Calculated properties

When Gd2MnO7Sb [Imma] is calculated with r2SCAN+U, the average electron effective mass is 1.10 m_0.

We ran MACE-MPA-0 (machine-learned potential) on CSbZr2 [P63/mmc] and found that its modulus of rigidity (Hill average) is 70.90 GPa, its aggregate Young's modulus Y (VRH) is 184.9 GPa, its elastic modulus C11 is 233.3 GPa, its elastic modulus C12 is 105.5 GPa, its elastic modulus C13 is 122.6 GPa and its elastic modulus C33 is 245.9 GPa.

We ran HSE on InN [F-43m] (remark: doubtful: it includes the strain energy of another functional's geometry) and found that its structural energy difference relative to the R3m form is 6.36 meV/atom.

When AlO3Y [Pmc21] is calculated with r²SCAN, the ⟨V_Bader⟩(Y) is 12.1 Å3, the ⟨V_Bader⟩(Al) is 3.3 Å3 and the ⟨V_Bader⟩(O) is 13.1 Å3.

When As2CaCu2La [P-3m1] (on the lattice of CaLaPd2As2) is calculated with HSE, the softest optical mode frequency at q = 0 (negative if unstable) is 85.55 cm^-1.

When Cl6CsIMn [C2] is calculated with HSE, the maximum absolute local magnetic moment on Mn (atomic-sphere integration) is 3.70 μ_B, the maximum absolute local magnetic moment on I (atomic-sphere integration) is 0.32 μ_B and the maximum absolute local magnetic moment on Cl (atomic-sphere integration) is 0.11 μ_B.

When the (001) surface of CoO2 [C2/m] (ending in O over Co, from the bulk band edges) is calculated with r2SCAN+U+rVV10, the valence band maximum below the vacuum level is 8.52 eV.

When LaVO4 [P21/c] is calculated with r²SCAN, the E_above_hull is 10 meV/atom, the E_coh is 6.60 eV atom⁻¹ and the mass per unit volume is 5.04 g/cc.

We ran HSE on C22H34MnN6O12 [P-1] and found that its calculated electronic band gap is 2.70 eV.

We ran r²SCAN on Au2O4Sr3 [P-1] and found that its calculated lowest direct bandgap is 2.37 eV.

We ran r²SCAN on As2Ga2Sc5 [Cmce] and found that its 3d orbital population per Sc atom (occupied states) is 1.8, its occupied Sc 3d band center relative to the Fermi level is -2.09 eV, its 4s orbital population per Ga atom (occupied states) is 1.2, its occupied Ga 4s band center relative to the Fermi level is -6.66 eV, its 4p orbital population per Ga atom (occupied states) is 2.7 and its occupied Ga 4p band center relative to the Fermi level is -2.10 eV.

We ran r2SCAN+rVV10 on AlTe [Fmm2] and found that its E_above_hull is 6 meV/atom, its E_coh is 3.56 eV atom⁻¹, its mass per unit volume is 4.05 g/cc and its formation energy with SOC is -0.426 eV atom⁻¹.

We ran r2SCAN+rVV10 on fcc Pt(100) on a c-BN(110) substrate and found that its d_min (film–substrate) is 2.08 Å and its interface dipole (ID) is 0.35 eV.

We ran r2SCAN+rVV10 with HSE06 band edges on F-43m GaAs(111)A on R-3m MgAl2Se4(0001), fit 2 and found that its valence band lineup (GaAs measured from MgAl2Se4) is 1.52 eV and its conduction band lineup (GaAs measured from MgAl2Se4) is 0.872 eV.

When CaCu3Ti4O12 (Im-3) is measured, the bulk modulus is 212 GPa (powder, energy-dispersive X-ray diffraction to 46 GPa at room temperature). When CaCu3Ti4O12 [Im-3] is calculated with r²SCAN, the bulk modulus B_0 is 228 GPa.

We ran r2SCAN+rVV10 on Au_Pt (11-fold site) in MnPPt5 [P4/mmm] (1 in 20) and found that its density of states within about 0.4 eV of the Fermi energy is 0.359 states/eV per atom, its spin polarisation in the vicinity of the Fermi level is 21.86 % and its largest on-site spin moment is 4.311 μ_B.

When AsLuNbO8Y [I-4m2] is calculated with GGA-PBEsol, the calculated minimum vertical band gap is 3.990 eV.

When Ba2CsF11Ti2 [I-4m2] is calculated with r2SCAN+U, the E_above_hull is 13 meV/atom and the mass per unit volume is 4.14 g/cc.

We ran BSE on r2SCAN on H2NNdO5 [P-1] and found that its X-ray linear dichroism (XLD) at the nitrogen K edge is 21.33 Mb and its redshift of the first nitrogen K-edge peak from the conduction band onset by the Bethe-Salpeter equation is 6.2 eV.

When Cl6K2Si [Fm-3m] (on the lattice of Rb2SiCl6) is calculated with RS-DDH, the calculated minimum vertical band gap is 6.487 eV.

When Ba2Rh2Zn [R-3m] (-1.6% biaxial strain in the (0001) plane) is calculated with r²SCAN, the volume is 32.2 Å^3/atom.

We ran r²SCAN on C3FeY3 [Cmcm] and found that its electric field gradient V_zz at Fe is -4.91 ×10²¹ V/m² and its EFG asymmetry parameter η at the Fe site is 0.50.

When the Ga_Sb–H_i center in GaSb is calculated with HSE, the binding energy of the complex for Ga_Sb^{-2} + H_i^{+1} → (Ga_Sb–H_i)^{-1} (> 0 is attractive) is 1.41 eV.

When CaF5Ga [C2/m] is calculated with SevenNet-0 (machine-learned potential), the θ_D from the mean sound velocity is 429.5 K.

When the (131) surface plane of Sc3SiTe2 [C2/m] is calculated with RPBE, the ΔE_ads of undissociated N2 at the RPBE level is -0.22 eV.

When CsHgNaS2 [Cmme] is calculated with r2SCAN+rVV10, the effective mass of electrons along the crystallographic b axis is 0.37 m_0, the electron effective mass along c is 0.59 m_0 and the electron effective mass along a is 0.69 m_0.

When CCrNa2O7P [P21/m] is calculated with HSE, the maximum absolute local magnetic moment on Cr (atomic-sphere integration) is 2.49 μ_B.

We ran r²SCAN on C9H11NO3S [P21/m] and found that its r2SCAN band gap without spin-orbit coupling is 2.92 eV.

When C16H12N2O4S [P-1] is calculated with r2SCAN+rVV10, the ΔE(VB1–VB2) is 0.03 eV.

When ThSiSe [I4/mmm] is calculated with r2SCAN+SOC (remark: The undoped crystal's own electrons and holes change the coefficient by 10 μV/K or more up to 10²⁰ per cm³ at 300 K, up to 10²¹ at 600 K and up to 10²¹ at 900 K, and the second set's often at heavier doping and lower temperature too. Those values hang on the overlap, and on giving electrons and holes the same relaxation time. r2SCAN can close a real gap. HSE06 gives these bands no gap), the σ_a/τ (undoped, 300 K) is 220 ×10¹⁸ per Ω m s, the σ_a/τ (undoped, 600 K) is 250 ×10¹⁸ per Ω m s and the σ_a/τ (undoped, 900 K) is 300 ×10¹⁸ per Ω m s.

When La12Ni6Ag [Im-3] is calculated with r²SCAN, the heat of formation is -0.23 eV atom⁻¹.

When Tl2NiCl3F [Immm] is calculated with r2SCAN+U, the energy offset ΔE to the next same-spin valence band is 0.18 eV.